First-principles data

## Cs2HfSeS2 (Cmcm)
r²SCAN+rVV10 results
volume: 33.6 Å³ per atom

## TaNbAu3 (Cmcm)
r²SCAN results
volume: 17.4 Å³ per atom

## NaCu3ZrSe2S2 (Cmm2)
r²SCAN results
volume: 22.0 Å³ per atom

## Al4P3As (Amm2), -1.5% biaxial strain in the (010) plane
r²SCAN results
volume: 20.6 Å³ per atom

## Tc2Os7C (P-6m2)
r²SCAN results
volume: 13.2 Å³ per atom

## Ti2GaAl3 (Cmmm)
r²SCAN results
volume: 15.6 Å³ per atom

## Na4ZnAs2 (R-3m)
PET-MAD-S 1.6+D3(BJ) (machine-learned potential) results
volume: 25.6 Å³ per atom

## In2Ga3P4Sb (R3m), biaxially strained by +1.6% in the (0001) plane
GGA-PBEsol results
volume: 24.4 Å³ per atom

## TiMnFe2Ir2Al2 (P-4m2)
SevenNet-l3i5 (machine-learned potential) results
volume: 13.0 Å³ per atom

## CoGaTaS5 (Pnma)
r²SCAN+rVV10 results
volume: 20.6 Å³ per atom

## β-ErH2 (Fm-3m), +2% biaxial strain in the (110) plane
SevenNet-0 (machine-learned potential) results
volume: 11.5 Å³ per atom
measured: unstrained ErH2 (Fm-3m): volume = 11.20 Å³/atom (diffraction)

## face-centered cubic palladium, NM calculation
r²SCAN+rVV10 results
volume: 14.8 Å³ per atom
measured: Pd (Fm-3m): volume = 14.71 Å³/atom (diffraction)